According to r²SCAN, LiCa3OsO6 (space group R-3c, No. 167) (at 300 K) has a phonon frequency below which 50% of the heat is carried of 61 cm⁻¹ and a phonon frequency below which 90% of the heat is carried of 198 cm⁻¹.
According to r²SCAN, Sr3ZnGe2O8 (space group P-3m1, No. 164) (remark: has imaginary modes) has an ε_∞ of 3.45, a RI of 1.86, an optical anisotropy Δn of 0.064, a below-gap reflectance of 0.090, an electronic polarisability of 20.5 Å³ per formula unit and a highest LO frequency of the IR-active modes of 926 cm⁻¹.
At the PBEsol+D3(BJ) level, the tellurium dioxide(010) surface (space group Fdd2, No. 43) (13.2 Å film) shows a surface electron affinity (EA) of 2.21 eV.
At the MS-PBEl level, TiMn2Pt (space group P4/mmm) (spins up-down-up-down) shows a net magnetization of 0.00 μ_B/atom.
At the r²SCAN level, europium stannate pyrochlore (at 300 K) shows a third-order force as a percentage of the second-order force for classical thermal displacements of 15, a four-phonon percentage of the total scattering rate of heat-carrying phonons of 4 and a tunnelling contribution as a percentage of thermal conductivity of 5.
According to r²SCAN, Na3AmF8 (space group I4/mmm) has a density of states effective mass for electrons of 6.3 m0, a N_c at 300 K of 4e+20 cm⁻³, an energy distance to the next-lowest conduction band with the same spin orientation of 0.00 eV, an exchange splitting between the conduction band minima of the two spin channels of 1.43 eV, a hole effective mass of 5.0 m0 and a hole DOS mass m_dh of 6.7 m0.
At the r2SCAN with HSE06 band edges level, Rb_{Th} in Rb4ThMo4O16 (space group C2/c, No. 15) shows a (+1/0) CTL above the VBM of 1.47 eV, a (+1/0) CTL below the CBM of 3.67 eV, a (0/−1) CTL above the VBM of 1.52 eV, a (0/−1) CTL below the CBM of 3.62 eV, a (−2/−3) CTL above the VBM of 2.28 eV and a (−2/−3) CTL below the CBM of 2.87 eV.
According to DD-RSH-CAM, Co_{Cd} in Na14Cd2O9 (space group P-3, No. 147) (remark: further charges may be stable) has a (+3/+1) CTL above the VBM of 0.54 eV, a (+3/+1) CTL below the CBM of 4.32 eV, a (+1/0) CTL above the VBM of 2.83 eV and a (+1/0) CTL below the CBM of 2.04 eV.
According to r²SCAN, Co5Pt (space group P-62m, No. 189) has a real permittivity ε′ at 633 nm of -12 and an imaginary part of the dielectric constant at a wavelength of 633 nm of 38.
According to r²SCAN, Ba2Pd12P7 (space group P-3) has a ρλ product along the least favorable axis of 29.6 ×10⁻¹⁶ Ω m².
According to r²SCAN, Pd8GaAl2 (space group C2/m) has a volume-normalized absorption cross section of a small nanosphere in water (400–700 nm) of 21 μm²/μm³ and a volume-normalized absorption cross section of a small nanosphere in water (700–1350 nm) of 5.4 μm²/μm³.
According to r²SCAN, BaCaGaF7 (space group P2/c) has a conduction-band Fröhlich electron–phonon coupling constant of 4.70, an E_b (electron polaron) of 207 meV, an electron-polaron mass m_pol of 1.9 m0 and a mean LO phonon frequency ω_LO of 41 meV.
According to r2SCAN+rVV10 shifted to the HSE06 gap, Er2TeSe2 (space group Immm, No. 71) has a refractive index for 589 nm light polarised parallel to the a-axis of 3.09, a real part of the refractive index for E ∥ b at 589 nm of 2.77 and a n_c(589 nm) of 2.95.
According to r2SCAN+rVV10, MgHgSe2 (space group I-42d, No. 122) has a modulus of rigidity of 14.7 GPa, an E-modulus of 40.2 GPa, a ν of 0.37, a ρ_calc of 5.79 g/cm^3, a bulk modulus under hydrostatic loading of 51.5 GPa and a universal anisotropic index of 1.3.
At the r²SCAN level, Sc4Ni2Ru (space group R-3m, No. 166) shows a ρλ product along the least favorable axis of 14.9 ×10⁻¹⁶ Ω m².
According to r²SCAN, Ni2CuGa (space group Pmmn, No. 59) has a density of states at the Fermi level of 0.42 per eV per atom.
According to r²SCAN, CaLaZnIn (space group F-43m, No. 216) has an elastic stiffness constant C11 of 72.2 GPa, an elastic stiffness constant C12 of 31.7 GPa and an elastic stiffness constant C44 of 35.5 GPa.
At the HSE level, a vacancy of O next to a vacancy of O in monoclinic HfO2 (space group P21/c) shows a total magnetization for charge state q = +4 of 0 μB, a total magnetization for charge state q = +3 of 1 μB, a total magnetization for charge state q = +2 of 0 μB, a total magnetization for charge state q = +1 of 1 μB, a total magnetization for charge state q = 0 of 0 μB and a total magnetization for charge state q = -1 of 1 μB.
According to HSE, Ta3SBr7 (space group Cm, No. 8) has a theoretical bandgap energy of 1.58 eV.
At the DD-RSH-CAM level, interstitial H in Ag2GeO3 (space group P212121) shows a (+1/0) CTL above the VBM of 2.02 eV and a (+1/0) CTL below the CBM of 0.09 eV.
According to r2SCAN+rVV10, 3R-tantalum diselenide (space group R3m, No. 160) has a Ta root mean square displacement (1D RMSD) at 0 K of 0.031 Å and a Se root mean square displacement (1D RMSD) at 0 K of 0.038 Å.
According to r²SCAN, Pd4GeSi (space group P4/mmm) has an average volume per atom of 15.9 Å3/atom.
At the r²SCAN level, Ti2HgI2Br2 (space group C2/m) (remark: doubtful: the gap is so narrow that the bands may be inverted) shows a hole effective mass (harmonic mean over directions) of 1.845 m0.
At the r2SCAN+rVV10 level, Rb2YScSe4 (space group P2/m, No. 10) shows an electron effective mass along b of 0.56 m0, an electron effective mass m_e* at 5° from a of 0.74 m0 and an effective electron mass at 5° to the ab-plane normal of 1.0 m0.
According to r²SCAN, the 155Gd Mössbauer effect in gadolinium aluminate (space group R-3c, No. 167) has a δ(Gd) relative to the SmPd3 source of 0.59 mm/s, a Gd Mössbauer quadrupole coupling constant e²qQ of 6.13 mm/s, a gadolinium electric field gradient (V_zz) of 13.9 ×10²¹ V/m² and a Gd quadrupolar asymmetry parameter η_Q of 0.00.
At the r²SCAN level, Zn4P6N12Se (space group I-43m, No. 217) (remark: signs depend on the cell's orientation) shows an electronic EO coefficient r41^el of -0.66 pm/V.
At the r2SCAN+rVV10 level, La3ScSe4 (space group Cmmm, No. 65) shows a bulk modulus of 78 GPa.
At the HSE level, Cl_{S} in r-boron monosulfide shows a (+1/0) CTL above the VBM of 1.65 eV and a (+1/0) CTL below the CBM of 1.31 eV.
According to r²SCAN, Hf2Mo3Cr (space group R-3m) has a shortest Mo–Mo bond length of 2.62 Å, a first-neighbor distance r(Mo–Cr) of 2.65 Å and a first-neighbor distance r(Hf–Cr) of 3.07 Å.
At the r²SCAN level, La2YGaO (space group P4/mmm) shows a lanthanum electric field gradient (V_zz) of -8.03 ×10²¹ V/m², a La quadrupolar asymmetry parameter η_Q of 0.21, a La quadrupolar coupling constant C_Q (absolute value) of 40.0 MHz, a frequency of the uppermost La NQR line of 8.53 MHz, an yttrium electric field gradient (V_zz) of -11.1 ×10²¹ V/m² and an Y quadrupolar asymmetry parameter η_Q of 0.00.
As measured, Rb2GeF6 (P63mc) has a volume of 16.35 Å³/atom (diffraction). At the r²SCAN level, rubidium hexafluorogermanate (space group P42/mnm, No. 136) shows an average volume per atom of 22.8 Å3/atom.
According to HSE, ScPuBr4 (space group P-1, No. 2) has a theoretical monolayer band gap of 0.82 eV.